Reported measurements

Rb3Nb2S11 (P21/c, Z = 4, diffraction) by measurement -> unit cell volume 1760 Å³
BaNi9P5 (P63/mmc, Z = 2, single crystal, single-crystal X-ray diffraction) by measurement -> unit cell volume 402 Å³
C3H4ON (P-1, 36 atoms per cell, 150 K, diffraction) by measurement -> unit cell volume 317 Å³
LiH3C3N3O3Cl (R3m, hexagonal axes, 42 atoms per cell, synchrotron powder X-ray diffraction) by measurement -> unit cell volume 486 Å³
ThRu2 (Fd-3m, 24 atoms per cell, diffraction) by measurement -> unit cell volume 448 Å³
MnO2 (P42/mnm, Z = 2, diffraction) by measurement -> unit cell volume 55 Å³
VFeSb (F-43m, 12 atoms per cell, polycrystal, 300 K, powder XRD) by measurement -> unit cell volume 198 Å³
Sm2Ga9NiGe2 (P4/nmm, Z = 2, 298 K, diffraction) by measurement -> unit cell volume 521 Å³
Mg2SiO4 (olivine, Pnma, 28 atoms per cell, single crystal, 300 K, single-crystal X-ray diffraction) by measurement -> unit cell volume 290 Å³
Cs2Ba3P4O14 (P212121, Z = 4, 296 K, diffraction) by measurement -> unit cell volume 1620 Å³
SrLaI4 (C2/c, Z = 4, diffraction) by measurement -> unit cell volume 933 Å³
CrPt3 (Pm-3m, Z = 1, quoted Cr-Cr distance along the cube edge) by measurement -> unit cell volume 58 Å³
LaNiO3 (rhombohedral perovskite, R-3c, hexagonal axes, 30 atoms per cell) by measurement -> unit cell volume 339 Å³
CeTe (Fm-3m, Z = 4, diffraction) by measurement -> unit cell volume 256 Å³
YSnAu (P63mc, 6 atoms per cell, diffraction) by measurement -> unit cell volume 137 Å³
GaN (wurtzite, P63mc, Z = 2, single crystal, 5e+19 carriers per cm³, 298 K, high-pressure grown platelets) by measurement -> unit cell volume 46 Å³
ZnP2 (P41212, Z = 8, diffraction) by measurement -> unit cell volume 480 Å³
NiSe (R3m, hexagonal axes, Z = 9, X-ray diffraction) by measurement -> unit cell volume 285 Å³
CuS (covellite, P63/mmc, Z = 6) by measurement -> unit cell volume 204 Å³
ZrH7CN4F5 (Pnma, 72 atoms per cell, 200 K, diffraction) by measurement -> unit cell volume 732 Å³
FePb2(CN)6 (P-3, Z = 1, Rietveld refinement of X-ray and neutron powder diffraction) by measurement -> unit cell volume 240 Å³
TlTe (tetragonal, I4/mcm, Z = 16) by measurement -> unit cell volume 1030 Å³
CuAl2 (tetragonal, I4/mcm, Z = 4) by measurement -> unit cell volume 180 Å³
Ba4Si20Au3 (Pm-3n, Z = 2, diffraction) by measurement -> unit cell volume 1130 Å³
Na9Co2O7 (Pca21, Z = 4, diffraction) by measurement -> unit cell volume 964 Å³
CoTe2 (Pnnm, Z = 2, single crystal, 293 K, single-crystal X-ray diffraction) by measurement -> unit cell volume 131 Å³
LiTl3Mo2O8 (P63mc, 28 atoms per cell, 298 K, diffraction) by measurement -> unit cell volume 494 Å³
K8TeP8H10O32 (P-1, Z = 1, diffraction) by measurement -> unit cell volume 792 Å³
TaGe2 (C40, P6222, Z = 3) by measurement -> unit cell volume 144 Å³
Pr3Co11B4 (Ce3Co11B4 type, P6/mmm, Z = 1, 400 K) by measurement -> unit cell volume 225 Å³
BAsO4 (quartz type, P3121, Z = 3) by measurement -> unit cell volume 186 Å³
Cs2AgScCl6 (elpasolite (cubic K2NaAlF6 type), Fm-3m, Z = 4, powder X-ray diffraction) by measurement -> unit cell volume 1140 Å³